Calculations on C28H34 (space group P-1, no. 2) with r2SCAN+rVV10 yield a volume of 8.4 Å³ per atom. Experiment gives it a volume of 8.90 Å³/atom (120 K, diffraction).

Calculations on In3BiSe (space group P21/m) with r2SCAN+rVV10 yield a volume of 30.0 Å³ per atom.

Calculations on Ca2IrSi3 (space group Fmmm, no. 69) with r²SCAN yield a volume of 20.9 Å³ per atom.

With r2SCAN+SOC, we obtain for ordered Hf0.5Zr0.5Ag (space group P4mm, no. 99) a volume of 19.6 Å³ per atom.